Computed values

1. BiInO$_{3}$ in #36: a learned potential, on a structure that the potential relaxed and DFT didn't volume of the MLFF-optimized structure without DFT optimization 13.66 Å³/atom, ΔE$_{f}$ with both energy and relaxation from an ML potential instead of DFT -1.491 eV atom⁻¹, machine-learned force field energy above the hull of competing phases (MLFF-optimised geometry, not optimised by DFT) 60 meV/atom; vs experiment: BiInO3 (Pna21): volume 13.99 Å³/atom (diffraction)
2. Ca2HfSiO6 in P21/c: a learned potential, on a structure that the potential relaxed and DFT didn't volume of the MLFF-optimized structure without DFT optimization 10.83 Å³/atom, ΔE$_{f}$ with both energy and relaxation from an ML potential instead of DFT -3.489 eV atom⁻¹, machine-learned force field energy above the hull of competing phases (MLFF-optimised geometry, not optimised by DFT) 103 meV/atom
3. RbTaO3 in Pm-3m: a learned potential, on a structure that the potential relaxed and DFT didn't volume of the MLFF-optimized structure without DFT optimization 12.96 Å³/atom, ΔE$_{f}$ with both energy and relaxation from an ML potential instead of DFT -2.862 eV atom⁻¹, machine-learned force field energy above the hull of competing phases (MLFF-optimised geometry, not optimised by DFT) 7 meV/atom; vs experiment: RbTaO3 (C2/m): volume 16.53 Å³/atom (diffraction)